AuSr₂LiSb₂ in No. 187
functional: DFT (LDA)
density: 6.60 g/cm³
states at Fermi level: 0.01 per eV per atom

PbB₂O₂F₄ in No. 1
functional: DFT (r2SCAN)
electronic permittivity: 2.63
lowest optical vibration at Γ: 65 cm⁻¹
highest vibration at Γ, with the longitudinal shift: 1296 cm⁻¹
mean frequency of the polar vibrations: 98 cm⁻¹

LaSbTe in P4/nmm
functional: r2SCAN+D4
formation energy: -1.49 eV per atom

KCu2NbS4 in Pma2
functional: DFT (r2SCAN)
volume: 25.4 Å³ per atom

CsVWO6 in Cm
functional: DFT (r2SCAN)
remark: without LO-TO splitting
highest zone-center phonon frequency: 990 cm⁻¹

tetragonal Mn₂Sb in No. 129, double counting: fixed, kelvin: 600
functional: PBEsol+DMFT at 600 K with a fixed double counting
magnetic ions' share of the states at the poorer edge of the gap by DMFT, taken as 0 if there is no gap or a wide band sets it: 0.0 %

TaYBa₂O₆ in No. 225
functional: an estimate of Eu²⁺'s light (r2SCAN+U ΔSCF and a learned potential's force constants, scaled to measurement)
estimated energy of Eu²⁺'s 5d-4f emission: 3.00 eV

LuTl in Pm-3m
functional: DFT (r2SCAN)
shear modulus: 17 GPa
Young's modulus: 48 GPa

NpOS in No. 129
functional: DFT (r2SCAN)
formation energy: -2.85 eV per atom

MgSrSiO₄ in No. 19
functional: DFT (r2SCAN)
density: 3.92 g/cm³
energy above competing phases: 57 meV/atom
cohesive energy: 5.94 eV/atom

Al₂CaC₂ in No. 164
functional: SevenNet-l3i5 (machine-learned potential)
lowest optical phonon at the zone centre (negative if imaginary): 196.8 cm⁻¹

HPC-Bi₂O₃
functional: r2SCAN+rVV10
volume: 15.0 Å³ per atom
measured: Bi2O3 (P-421c): volume 16.91 Å³/atom (diffraction)

B4 MgSe, at 1.5 GPa
functional: PET-OMat-S (machine-learned potential)
mean lattice thermal conductivity at 300 K: 16.51 W/(m K)
lattice thermal conductivity across the c axis at 300 K: 15.54 W/(m K)
lattice thermal conductivity along the c axis at 300 K: 18.45 W/(m K)
mean lattice thermal conductivity at 300 K with a single isotope of each element: 17.64 W/(m K)

Li4WO5 in I4
functional: hybrid DFT (HSE06)
volume: 8.9 Å³ per atom

V₂NbB₆ in No. 191
functional: DFT-PBE
formation energy: -0.73 eV per atom

ordered Rb₀.₇₅Li₀.₂₅I in No. 221
functional: rev-vdW-DF2
mean electron effective mass: 0.35 electron masses